Calculated properties

Experiment gives ZnBaCl4 (Pbcn) a volume of 28.37 Å³/atom (diffraction).
Task: estimate the r2SCAN+rVV10 result for ZnBaCl4 (Pbcn).
Answer: average volume per atom 27.9 Å³/atom

Task: estimate the r2SCAN+rVV10 result for Rb4OIBr (Cmcm).
Answer: average volume per atom 37.2 Å³/atom

Task: estimate the r2SCAN+rVV10 shifted to the HSE06 gap result for ThLiRbCl6 (P-31c).
Answer: RI at 589 nm (polarization ⊥ c) 1.66 and nc(589 nm) 1.64

Q: What does PBEsol+SOC give for Au2TiYGe2 (P3m1) (at the lattice parameters of YScAu2Ge2)?
A: The electronic DOS in a window of about ±0.2 eV centered on the Fermi energy is 0.585 states/eV per atom, the largest on-site spin moment is 0.764 μB and the maximum absolute m_orb over all atomic sites is 0.005 μB.